Computed values

| Formula | Space group | System | measured | Method | Remark | Result |
|---|---|---|---|---|---|---|
| CsH | P63/mmc | - | CsH (Fm-3m): volume 32.40 Å³/atom (diffraction) | the RPA on the volume (on PBEsol's orbitals) | - | RPA equilibrium volume 38.08 Å3/atom |
| UPS | P4/nmm | - | volume 19.34 Å³/atom (diffraction) | r2SCAN meta-GGA | - | average volume per atom 20.0 Å3/atom |
| Ga2S3 | R3m | - | Ga2S3 (Cc): volume 21.34 Å³/atom (294 K, diffraction) | r2SCAN meta-GGA | - | average volume per atom 20.8 Å3/atom |
| NiSe | P63/mmc | at the lattice parameters of NiS | - | DFT-LDA | - | average DOS within approximately ±0.2 eV of the Fermi level 0.499 states/eV per atom; average Fermi velocity 4.687 10⁵ m/s; largest atomic spin magnetic moment 0.000 μ_B |
| LiMoN2 | R3m | - | - | PBEsol, Reuss's bound at 300 K | - | PBEsol-calculated K_Reuss at 300 K 140.5 GPa |
| gamma'-MoC | P63/mmc | - | MoC (phase not stated): density 8.88 g/cm³ (X-ray) | r2SCAN meta-GGA | - | ρ 8.57 g cm⁻³; energy above the convex hull of competing phases 231 meV per atom; crystal binding energy relative to isolated atoms 6.55 eV per atom; total density of states (TDOS) at EF 0.67 per eV per atom |
| ScTeBr | Pmmn | - | - | evGW0 from PBE | - | smallest direct gap from eigenvalue self-consistent GW0 2.05 eV |
| AlBNAs | R3m | (10-10)-plane biaxial strain: +0.8% | - | GGA-PBEsol | without LO-TO splitting | highest optical phonon frequency at Γ 854 1/cm |
| Hg5Re2O10 | P21/c | - | - | r2SCAN+rVV10 | - | E_form -1.15 eV per atom |
| Cs2Pt3Se4 | Fmmm | - | - | an optimally tuned hybrid (PBE-based, with a spin-orbit correction) | - | theoretical lowest direct band gap minus fundamental band gap from the optimally tuned hybrid 0.16 eV |
| FrRbHfF6 | Cm | - | - | GGA-PBEsol | - | magnetic moment 0.00 Bohr magnetons per atom |
| L12 ScPd3 | - | - | - | GGA-PBE | - | ρ 9.40 g cm⁻³; energy above the convex hull of competing phases -321 meV per atom; crystal binding energy relative to isolated atoms 4.66 eV per atom; total density of states (TDOS) at EF 0.67 per eV per atom |
| BaFe2Se4 | I4/m | - | - | HSE06 hybrid DFT | - | magnetic moment 0.00 Bohr magnetons per atom |
| Si7AsH7 | Pm | - | - | HSE06 hybrid DFT | - | theoretical electronic band gap 2.64 eV |
| RbZn2Sb2 | I4/mmm | - | - | r2SCAN+rVV10 | - | magnetic moment 0.00 Bohr magnetons per atom |
| BaZn | Pm-3m | compare: mixture | - | BEEF-vdW against the same mixture | - | BEEF-vdW energy relative to the mixture of competing phases -43 meV per atom |